DFT results

Q: What does LDA give for Sb2GaN2As [P3m1] (remark: doubtful: the gap is so narrow that the bands may be crossed or inverted)?
A: The calculated minimum vertical band gap is 0.646 eV.

Task: estimate the HSE12s result for an ultrathin sheet of TiS2I2 [C2/m] (3 layers).
Answer: calculated minimum vertical band gap 1.811 eV

Measurements on Ba3V2O8 (R-3m) at ambient pressure find an optical gap of 3.57 eV (powder, diffuse reflectance edge).
Task: estimate the HSE06 result for gurimite (Ba3V2O8) (at 8 GPa).
Answer: calculated minimum vertical band gap 5.670 eV

Q: What does HSE06 give for CuIn4AlTe8 [P-42m]?
A: The calculated minimum vertical band gap is 1.161 eV.

Q: What does HISS give for C6H6N4O2 [P-1] (-1% biaxial strain in the (100) plane)?
A: The calculated minimum vertical band gap is 4.706 eV.

Q: What does LDA give for Rb2PtC6N6 [P-31m]?
A: The calculated minimum vertical band gap is 5.754 eV.

Q: What does r2SCAN+D3(BJ) give for C10H7Sb3 [P-1]?
A: The calculated minimum vertical band gap is 0.780 eV.

Q: What does LDA give for Pb4S2SeTe [I-4m2] (at 0.5 GPa) (remark: doubtful: the gap is so narrow that the bands may be crossed or inverted)?
A: The calculated minimum vertical band gap is 0.032 eV.

Task: estimate the HSEsol result for HfBr2I2 [Cmmm] (on the lattice of PtBr2I2).
Answer: calculated minimum vertical band gap 1.556 eV

Task: estimate the PBE0@PBE result for LaPb2BiO6 [R-3].
Answer: calculated minimum vertical band gap 3.625 eV

Q: What does HSE06+D3(BJ) give for AlBNAs [Amm2]?
A: The calculated minimum vertical band gap is 3.200 eV.

When Sb2Se2S (alloy, Pnma) is measured, the band gap is 1.25 eV (nanostructure, optical absorption).
Task: estimate the sX-LDA result for Sb2Se2S [R3m].
Answer: calculated minimum vertical band gap 0.381 eV and hole eff. mass (directional harmonic avg.) 0.335 m_0

Q: What does HSE06 give for Ag2CuSbS4 [I-4]?
A: The calculated minimum vertical band gap is 1.104 eV and the hole eff. mass (directional harmonic avg.) is 0.394 m_0.

Task: estimate the PBEsol0 result for GaB3NPAs2 [Cm].
Answer: calculated minimum vertical band gap 1.764 eV and median optical transition energy 6.726 eV

Q: What does LAK give for InSbV2O8 [P2] (on the lattice of BiSbV2O8)?
A: The calculated minimum vertical band gap is 2.704 eV.

Q: What does HSEsol+SOC give for ordered Mg0.5Zn0.5Te [I-42d] (+0.5% biaxial strain in the (110) plane)?
A: The calculated minimum vertical band gap is 2.384 eV, the strain energy E_s is 0.360 meV per atom and the mean in-plane stress σ_∥ (positive = tensile) is 0.376 GPa.

Q: What does LDA give for CaHfPb2O6 [F-43m]?
A: The calculated minimum vertical band gap is 2.712 eV.

Task: estimate the HSE06 result for Cd4MgSe5 [I-4m2] (on the lattice of Cd4MgS5).
Answer: calculated minimum vertical band gap 2.193 eV

Q: What does LDA give for Sc2AlN3 [I4/mmm]?
A: The calculated minimum vertical band gap is 0.293 eV.

Task: estimate the r2SCAN result for marcasite-type FeSe2 [Pnnm] (+1% biaxial strain in the (010) plane).
Answer: calculated minimum vertical band gap 1.320 eV

Task: estimate the HSE06+D3 result for PtSeS [P2/m] (P2/m order with 67% unlike pairs).
Answer: calculated minimum vertical band gap 1.472 eV

Task: estimate the HSE06 result for HgB4O7 [Cmcm].
Answer: calculated minimum vertical band gap 4.965 eV

When bulk AgCl (phase not stated) is measured, the smallest direct gap is 5.46 eV (4.2 K, exciton peak plus binding energy, optical absorption).
Q: What does LDA give for a (100) slab of AgCl [P42/mnm] (7.1 Å film)?
A: The calculated minimum vertical band gap is 1.371 eV.

Experiment gives unstrained InGaZnO4 (R-3m) a band gap of 3.27 eV (powder, optical gap).
Q: What does HSE06 give for InGaZnO4 [R3m] (-4.5% uniaxial strain along [11-20])?
A: The calculated minimum vertical band gap is 2.940 eV, the strain energy E_s is 14.17 meV per atom and the σ (uniaxial, tension positive) is -8.816 GPa.